DFT results

Task: estimate the HSE06 with spin–orbit coupling result for holes in Cu3AuS2 (P1, #1).
Answer: (PF/τ)_max (600 K, abs(S) ≥ 100 μV/K) 9.7 ×10¹⁰ W/(m K² s) and (PF/τ)_max (900 K, abs(S) ≥ 100 μV/K) 24 ×10¹⁰ W/(m K² s)

Q: What does r²SCAN give for RbGaCr2O8 (C2/m, #12)?
A: The specific heat cv at 298 K is 0.562 J/g·K.

Task: estimate the r²SCAN result for Sr2Pt3AgGa4 (P-4m2, #115).
Answer: mean atoms-in-molecules (AIM) basin volume for Sr 18.1 Å3, mean atoms-in-molecules (AIM) basin volume for Pt 27.2 Å3, mean atoms-in-molecules (AIM) basin volume for Ag 21.0 Å3 and mean atoms-in-molecules (AIM) basin volume for Ga 15.8 Å3

Q: What does r2SCAN+rVV10 and r2SCAN give for Sr4SbPO (I4mm, #107)?
A: The dimensionless Fröhlich coupling strength for electrons is 1.24, the e⁻ polaron binding energy is 34 meV, the electron polaron mass is 0.36 m_e, the Frohlich coupling strength for holes is 1.93 and the polaronic binding energy of a hole is 54 meV.

Q: What does r²SCAN give for the (010) face of La2Co3 (Cmce, #64) (terminated by La over Co)?
A: The work function is 2.61 eV.

Q: What does PET-OMat-S (machine-learned potential) give for Cd3HgZn2S6 (P3m1, #156)?
A: The mean atomic volume is 24.2 Å^3/atom.

Task: estimate the r2SCAN with HSE06 band edges result for Mg on Na's site in NaI3O8 (P-4) (site 1c at 0.5 0.5 0, in equilibrium with the phases into which the crystal would decompose).
Answer: formation energy at the VBM for charge state +1 -1.03 eV, formation energy at the VBM for charge state 0 2.28 eV and formation energy at the VBM for charge state -1 4.38 eV

Q: What does r2SCAN+rVV10 give for CoSb2Te5 (P3, #143)?
A: The crystallographic density Dx is 6.54 g/cc, the decomposition energy (negative if stable) is 29 meV/atom, the cohesive energy (E_coh) is 3.01 eV per atom and the density of states at the Fermi level is 0.24 per eV per atom.

Q: What does r²SCAN give for 4H-BaRhO3?
A: The calculated total gap width in the non-metallic spin channel is 1.13 eV.

Q: What does TM give for Ru2Ir2Co5Pt (C2/m, #12) (remark: doubtful: it includes the strain energy of another functional's geometry)?
A: The ΔEf is 0.11 eV per atom.

Q: What does r2SCAN+rVV10 give for RbMg4Sb3 (P4/mmm, #123) (T/K = 300)?
A: The median free path ℓ of the phonons that carry heat is 9.8 nm, the median velocity of the phonons responsible for heat conduction is 1.7 km/s and the median lifetime of heat-carrying phonons is 6.8 ps.

Task: estimate the an estimate of Ce³⁺'s light (PBEsol ΔSCF and a learned potential's force constants) result for Ba3Si2O5Br4 (P4212, #90) (site: Ba1) (remark: in a strongly distorted host).
Answer: predicted Stokes shift ΔS of the Ce³⁺ activator 0.64 eV and est. emission FWHM per band (Ce³⁺ doublet, 300 K) 320 meV